formula, space group, case, functional, remark, result, experiment
monoclinic Ag3Cl6F2Pd, "C2/m, monoclinic", -, HSE06 hybrid DFT, -, highest Ag on-site moment magnitude within atom-centered spheres 0.39 μ_B; highest F on-site moment magnitude within atom-centered spheres 0.12 μ_B, -
monoclinic Ba3P4Sn2, "P21/c, monoclinic", "Se replacing P, 4e site (0.07, 0.68, 0.2)", HSE06 hybrid DFT, -, transition level ε(+1/0) measured from the VBM 1.33 eV; transition level ε(+1/0) measured down from the CBM 0.02 eV; transition level ε(0/-1) measured from the VBM 1.34 eV; transition level ε(0/-1) measured down from the CBM 0.00 eV, -
orthorhombic Cl2O2W, "Pmc21, orthorhombic", -, r2SCAN+rVV10 and r2SCAN, -, frequency of the most intense Raman mode 798 1/cm; % of total integrated Raman intensity in the dominant peak 27; differential Raman cross section per unit volume of the strongest line 1600 ×10⁻⁹ per cm per sr; differential Raman cross section per unit volume summed over all lines 5800 ×10⁻⁹ per cm per sr; mean optical dielectric constant 3.50, -
orthorhombic AgGaSrZn2, "Imm2, orthorhombic", -, GGA-PBEsol, -, calculated VBM–CBM gap 0.00 eV, -
cubic AsLiRuTi, "F-43m, cubic", -, PET-OMat-S+D3(BJ) (machine-learned potential), -, lowest zone-center optical phonon frequency (negative if imaginary) 206.7 1/cm, -
cubic Ba3Sr, "Pm-3m, cubic", -, MACE-MPA-0 (machine-learned potential), -, V/N 60.9 Å³/atom, -
cubic BiLa3N, "Pm-3m, cubic", -, r2SCAN+rVV10, -, mean net atomic charge of La from Bader analysis 1.22 e; mean net atomic charge of Bi from Bader analysis -1.81 e; mean net atomic charge of N from Bader analysis -1.86 e, -
a-(SiO2)0.785(P2O5)0.105(SrO)0.11, -, -, r2SCAN meta-GGA, a learned potential made the glass, low-frequency dielectric constant 4.825, -
orthorhombic HfNZr2, "Cmc21, orthorhombic", (010) in-plane biaxial strain of -4.5%, DFT-LDA, -, DOS near EF (about ±0.2 eV) 0.678 states/eV per atom, -
cubic GaGePd, "F-43m, cubic", -, r2SCAN meta-GGA, -, density of electronic states at εF 0.30 per eV per atom, -
monoclinic AsCd2P3Si2, "C2, monoclinic", -, r2SCAN+SOC, -, undoped thermopower S at 900 K with relaxation time inversely proportional to the DOS -630 μV/K, -
tetragonal PTa3, "P42/n, tetragonal", -, r2SCAN meta-GGA, -, single-crystal elastic constant C11 308 GPa; single-crystal elastic constant C12 191 GPa; single-crystal elastic constant C13 177 GPa; single-crystal elastic constant C33 382 GPa; single-crystal elastic constant C44 101 GPa; single-crystal elastic constant C66 153 GPa, -
C9H10N4S2, P-1, -, r2SCAN+rVV10, -, energy above the ground-state hull 216 meV atom⁻¹; cohesion energy 4.72 eV atom⁻¹; density ρ 1.54 g cm⁻³, -
Li5CeTe4, Immm, -, r2SCAN+rVV10, -, conduction-band density-of-states effective mass 15 m_0; NC (300 K) 1.4e+21 cm⁻³; energy separation to the next conduction band of the same spin 0.00 eV; hole density-of-states effective mass 26 m_0; Nv at 300 K 3.3e+21 cm⁻³; energy separation to the next valence band of the same spin 0.57 eV, -
rhombohedral CoNi2O6Te, "R3, rhombohedral", -, r2SCAN+U, -, root-mean-square displacement of Ni along one axis at 298 K 0.065 Å; root-mean-square displacement of Co along one axis at 298 K 0.071 Å; root-mean-square displacement of Te along one axis at 298 K 0.052 Å; root-mean-square displacement of O along one axis at 298 K 0.071 Å, -
tetragonal Mo3B2(100) on tungsten(110) (Im-3m), -, -, r2SCAN+rVV10, -, ideal work of separation 5.62 J m⁻²; shortest distance across the interface 2.19 Å; work function of the film minus that of the substrate -0.265 eV, -
monoclinic CuGe2P3, "Cc, monoclinic", -, PET-MAD-S 1.6 (machine-learned potential), -, lowest zone-center optical phonon frequency (negative if imaginary) 72.70 1/cm, -
monoclinic C10H4Br4N2, "Cc, monoclinic", at 6 GPa, r2SCAN+D3(BJ), -, V/N 12.0 Å³/atom, "C10H4Br4N2 (Cc) at ambient pressure: volume 15.21 Å³/atom (110 K, diffraction)"
a-Sc0.9Al0.1O1.5/gallium arsenide, -, -, r2SCAN with hybrid band edges, a learned potential made the glass; this method failed its lab check, CBO (insulator − the semiconductor) 2.293 eV; VBO (semiconductor − the insulator) 2.436 eV, -
Au2SiTe4, -, "thin (101)-oriented layer, slab thickness of about 10 Å, indexed in the ordered cell, Te atoms nearest the surface replaced with S", HSE06 hybrid DFT, -, calculated VBM–CBM gap 0.00 eV, -
"aluminum arsenide–In0.3125Ga0.6875As0.3125P0.6875 heterointerface, strained to GaAs (001)", -, -, HSE06+SOC, -, CBO (second layer − the first layer) 0.006 eV; VBO (first layer − the second layer) -0.289 eV; calculated bandgap of the first layer 1.971 eV; calculated bandgap of the second layer 1.688 eV, -
cubic B6Co23, "Fm-3m, cubic", dilute Si impurity, r2SCAN meta-GGA, it replaces Co; with a chemical potential of 0.0 eV for the replaced atom, heat of solution ΔH_sol from the pure element -1.00 eV, -
orthorhombic As2PbRb2, "Ibam, orthorhombic", -, GGA-PBEsol, -, V/N 37.4 Å³/atom, -
orthorhombic K3Na2P3Sn, "Cmce, orthorhombic", "Na-on-Sn antisite, growth conditions most conducive to defect formation", r2SCAN+rVV10 with HSE06 band edges, further charges may be stable, ΔHf (EF = E_VBM + Eg/2) 1.60 eV, -